First-principles data

ZnS in P3m1, trigonal (+1.8% shear strain between [0001] and [1-100]) was studied in DFT (PBEsol) (remark: without LO-TO splitting), where its top optical phonon equals 339 cm⁻¹. Measurements on unstrained ZnS (F-43m) find a highest zone-centre phonon of 277 cm⁻¹ (Raman scattering at room temperature).

Within MACE-MPA-0+D3(BJ) (machine-learned potential), SrGa₄O₇ in C2/c, monoclinic (+1.6% uniaxial strain along [001], other dimensions held) (remark: without LO-TO splitting) is found to have a top optical phonon of 759 cm⁻¹.

Within DFT (PBEsol), Rb₂NiH₄ in I4/mmm, tetragonal (remark: without LO-TO splitting) is found to have a top optical phonon of 1847 cm⁻¹.

Ga4AlAsBi4 in Imm2 was studied in PET-OMat-S (machine-learned potential) (remark: without LO-TO splitting), where its top optical phonon equals 290 cm⁻¹.

Na2HgSiS4 in I-42m (on the lattice of Na2HgSiSe4) was studied in DFT (PBEsol) (remark: without LO-TO splitting), where its top optical phonon equals 467 cm⁻¹.

Pt2B in P63/mmc (+3.38% shear strain between [0001] and [11-20]) was studied in PET-OMat-S (machine-learned potential) (remark: without LO-TO splitting), where its top optical phonon equals 474 cm⁻¹.

Within DFT (r2SCAN), ferroelastic K₃Na(SeO₄)₂ (remark: without LO-TO splitting) is found to have a top optical phonon of 952 cm⁻¹.

RbK₃Au₂As₂ in Pm, monoclinic was studied in r²SCAN+rVV10 (remark: without LO-TO splitting), where its top optical phonon equals 214 cm⁻¹.

Within DFT (r2SCAN), LuScCu2O4 in P-3m1 (remark: without LO-TO splitting) is found to have a top optical phonon of 744 cm⁻¹.

CaHg₂Cd₂S₅ in Imm2, orthorhombic was studied in hybrid DFT (HSE06) (remark: without LO-TO splitting), where its top optical phonon equals 326 cm⁻¹.

Within DFT (r2SCAN), Er₃O₂F₅ in Pnma, orthorhombic (remark: without LO-TO splitting) is found to have a top optical phonon of 614 cm⁻¹.

Within PET-OMAD-S (machine-learned potential), In₄NP₃ in R3m, rhombohedral (+3% biaxial strain in the (0001) plane) (remark: without LO-TO splitting) is found to have a top optical phonon of 499 cm⁻¹.

Within PET-OMat-S (machine-learned potential), FeCo₄Ni in P3m1, trigonal (remark: without LO-TO splitting) is found to have a top optical phonon of 274 cm⁻¹.

Within r²SCAN+rVV10, CsHf₂Br₉ in P2/c, monoclinic (remark: without LO-TO splitting) is found to have a top optical phonon of 244 cm⁻¹.

CrSnO₄ in P2₁/c, monoclinic was studied in r²SCAN+U (remark: without LO-TO splitting), where its top optical phonon equals 759 cm⁻¹.

A15 Fe (-1.2% biaxial strain in the (001) plane) was studied in DFT (PBEsol) (remark: without LO-TO splitting), where its top optical phonon equals 386 cm⁻¹.